Within HSE, hexagonal TiCo₃O₈ (No. 186) is found to have a calculated Eg (direct) of 2.57 eV.
Within r²SCAN, monoclinic CdNaKO₂ (No. 12) is found to have a calculated Eg (direct) of 1.25 eV.
triclinic C₁₅H₁₇N₅O₂ (No. 2) was studied in HSE, where its calculated Eg (direct) equals 4.64 eV and its calculated electronic band gap Eg with SOC included equals 4.64 eV.
Within HSE, orthorhombic FeSeS (No. 31) is found to have a calculated Eg (direct) of 2.48 eV and a calculated electronic band gap Eg with SOC included of 1.75 eV.
BaHgSe2 (Pmc21) (on the r2SCAN+rVV10 structure) was studied in DD-RSH-CAM with spin-orbit coupling, where its calculated Eg (direct) equals 1.87 eV. In the lab, it shows a band gap of 1.56 eV (optical diffuse reflectance spectroscopy).
orthorhombic Cr₂Ca₃Ba₃N₈ (No. 19) was studied in HSE, where its calculated Eg (direct) equals 2.64 eV and its calculated electronic band gap Eg with SOC included equals 2.64 eV.
K2HgBr2F2 (I4/mmm) was studied in HSE, where its calculated Eg (direct) equals 3.92 eV, its calculated electronic band gap Eg with SOC included equals 3.23 eV and its calculated direct band gap with SOC equals 3.76 eV.
triclinic CuRbSbCl₆ (No. 1) was studied in HSE, where its calculated Eg (direct) equals 2.66 eV and its calculated electronic band gap Eg with SOC included equals 2.61 eV.
Within HSE, monoclinic RuCuTlCl₆ (No. 4) is found to have a calculated Eg (direct) of 1.48 eV.
triclinic CeSe₂Br₂ (No. 2) was studied in HSE, where its calculated Eg (direct) equals 1.51 eV and its calculated electronic band gap Eg with SOC included equals 1.39 eV.
trigonal SrGeTeO₆ (No. 149) was studied in HSE, where its calculated Eg (direct) equals 5.43 eV, its mass density equals 5.25 g/cm3 and its formation energy with respect to competing phases equals -64 meV per atom.
Within HSE, monoclinic TlNa₃K₂Br₆ (No. 12) is found to have a calculated Eg (direct) of 4.61 eV, a calculated electronic band gap Eg with SOC included of 4.10 eV and a calculated direct band gap with SOC of 4.27 eV.
triclinic Sn₄Rh₂MnRb₃O₁₄ (No. 2) was studied in HSE, where its calculated Eg (direct) equals 3.12 eV.
Within HSE, hexagonal Al₃HoC₃ (No. 194) (remark: 4f levels left out) is found to have a calculated Eg (direct) of 1.67 eV.
Within HSE, Ca4O3(OH)2 (P-3m1) is found to have a calculated Eg (direct) of 5.97 eV and a calculated electronic band gap Eg with SOC included of 5.78 eV.
α-strontium germanate was studied in HSE, where its calculated Eg (direct) equals 5.37 eV, its calculated electronic band gap Eg with SOC included equals 5.32 eV, its mass density equals 4.30 g/cm3 and its formation energy with respect to competing phases equals -57 meV per atom. When it is measured, the band gap is 5.2 eV (optical transmission). When SrGeO3 (cubic perovskite, Pm-3m) is measured, the smallest direct gap is 3.5 eV. When SrGeO3 (triclinic, P-1) is measured, the density is 4.47 g/cm³ (direct density measurement).
Within HSE, orthorhombic CrBeCs₂S₄ (No. 70) is found to have a calculated Eg (direct) of 2.23 eV.
Pb2PdO6 (Pnnm) was studied in HSE, where its calculated Eg (direct) equals 1.96 eV, its calculated electronic band gap Eg with SOC included equals 1.67 eV and its calculated direct band gap with SOC equals 1.98 eV.
TlAg2SrCl8 (P2/m) was studied in HSE, where its calculated Eg (direct) equals 0.70 eV and its calculated electronic band gap Eg with SOC included equals 0.66 eV.
Within HSE, tetragonal strontium orthostannate (No. 138) is found to have a calculated Eg (direct) of 4.57 eV and a calculated electronic band gap Eg with SOC included of 4.57 eV. In experiments on Sr2SnO4 (Cmce), the optical gap is 4.6 eV (roughly, at an unstated temperature, by optical absorption).
rhombohedral PdRb₄O₂ (No. 166) was studied in HSE, where its calculated Eg (direct) equals 2.38 eV and its calculated electronic band gap Eg with SOC included equals 2.25 eV.
orthorhombic SrSbSe₃ (No. 19) was studied in HSE, where its calculated Eg (direct) equals 1.02 eV.
Within HSE, CeSnAsN (R-3m) is found to have a calculated Eg (direct) of 0.72 eV, a calculated electronic band gap Eg with SOC included of 0.62 eV and a calculated direct band gap with SOC of 0.69 eV.
Within HSE, rhombohedral ZnMgLi₂N₂ (No. 160) is found to have a calculated Eg (direct) of 2.64 eV, a mass density of 3.69 g/cm3 and a formation energy with respect to competing phases of -3 meV per atom.